Computed values

At the DFT-r2SCAN level, Ni3Be2Si4 (I-4m2) shows a mean atomic volume of 12.2 Å3/atom.
According to DFT-r2SCAN, TaAsSeS (R3̄m) has a mean atomic volume of 23.4 Å3/atom.
At the PET-OMat-S (machine-learned potential) level, ordered In₀.₅Al₀.₅P (P4̄m2) shows a mean atomic volume of 23.4 Å3/atom.
According to DFT-r2SCAN, GaMo4Se8 (F-43m) has a mean atomic volume of 20.7 Å3/atom. Experimentally, it has a volume of 20.20 Å³/atom (65 K, diffraction).
At the non-SCC DFTB (tight binding) level, low quartz (SiO₂) ((0001) biaxial strain, ε = +1.2%) shows a mean atomic volume of 12.6 Å3/atom. Experimentally, unstrained SiO2 (P3121) has a volume of 12.58 Å³/atom (diffraction).
At the DFT-r2SCAN level, hcp Ru (P6₃/mmc) (pressure: 3 GPa) shows a mean atomic volume of 13.4 Å3/atom. Experimentally, Ru (P63/mmc) at ambient pressure has a volume of 13.55 Å³/atom (diffraction).
At the DFT-r2SCAN level, WMo3 (P4/mmm) shows a mean atomic volume of 15.7 Å3/atom.
According to r2SCAN+rVV10, CsNa₂NbS₄ (I4̄2m) has a mean atomic volume of 28.9 Å3/atom.
At the PET-OMAD-S+D3(BJ) (machine-learned potential) level, InGaAlP3 (P3m1) shows a mean atomic volume of 21.3 Å3/atom.
According to r2SCAN+U, Ge₂VO₆ (P4₂/mnm) has a mean atomic volume of 9.5 Å3/atom.
According to DFT-PBE, Co2Cu2Al (I4/mmm) has a mean atomic volume of 11.6 Å3/atom.
At the WC level, CsCl-type CaPd (Pm3̄m) shows a mean atomic volume of 20.9 Å3/atom.
At the DFT-PBEsol level, CdZn₂O₃ (Cm) (uniaxial strain ∥ [100]: -1.5%) shows a mean atomic volume of 13.1 Å3/atom.
According to DFT-PBEsol, RhTe₂ (Pa3̄) has a mean atomic volume of 22.1 Å3/atom. Experiment gives it a volume of 22.27 Å³/atom (diffraction).
According to DFT-r2SCAN, KGeH₃ (P2₁/m) has a mean atomic volume of 16.8 Å3/atom.
According to DFT-PBE, CsCl-type PdAl (without spin polarization) has a mean atomic volume of 14.6 Å3/atom.
According to r2SCAN+rVV10, Ca₃Y₄Te₅Br₈ (C2/m) has a mean atomic volume of 34.0 Å3/atom.
According to DFT-r2SCAN, LiFeTeBr (P4/nmm) has a mean atomic volume of 26.5 Å3/atom.
At the r2SCAN+rVV10 level, Na₄AuSb₂ (R3̄m) shows a mean atomic volume of 30.5 Å3/atom.
At the DFT-r2SCAN level, Pd₃S₈ (R3̄) shows a mean atomic volume of 18.3 Å3/atom.
At the GFN1-xTB (tight binding) level, zincblende AlP (pressure: 1.5 GPa) shows a mean atomic volume of 21.1 Å3/atom.
At the r2SCAN+rVV10 level, Rb₃Pt₃Sb₂ (R3̄m) shows a mean atomic volume of 28.0 Å3/atom.
At the DFT-PBEsol level, CaTbBiTe (P4/mmm) shows a mean atomic volume of 30.6 Å3/atom.
At the DFT-PBEsol level, Pb₃Zn₄S₄ (P3m1) shows a mean atomic volume of 23.0 Å3/atom.